DFT results

1. RbTl2I3 (10-11) (P-3m1, #164): r2SCAN VBM depth below vacuum 5.75 eV
2. V2AlC MAX phase (P63/mmc): r2SCAN shear elastic modulus 139 GPa, E 333 GPa; vs measured: shear modulus = 116 GPa, Young's modulus = 277 GPa (polycrystal, ultrasonic speeds of sound)
3. V3TiRh2 (P4mm, #99): PBEsol N(E) within ~0.2 eV of EF 1.228 states/eV per atom, G_VRH 69.59 GPa, polycrystalline Young's modulus (Hill) 188.7 GPa, second-order elastic constant C11 283.6 GPa, second-order elastic constant C12 212.1 GPa, second-order elastic constant C13 160.6 GPa
4. Sc5Ag4Si (P4/mmm): PET-OMat-S (machine-learned potential) (remark: without LO-TO splitting) highest Γ-point phonon frequency 267 cm⁻¹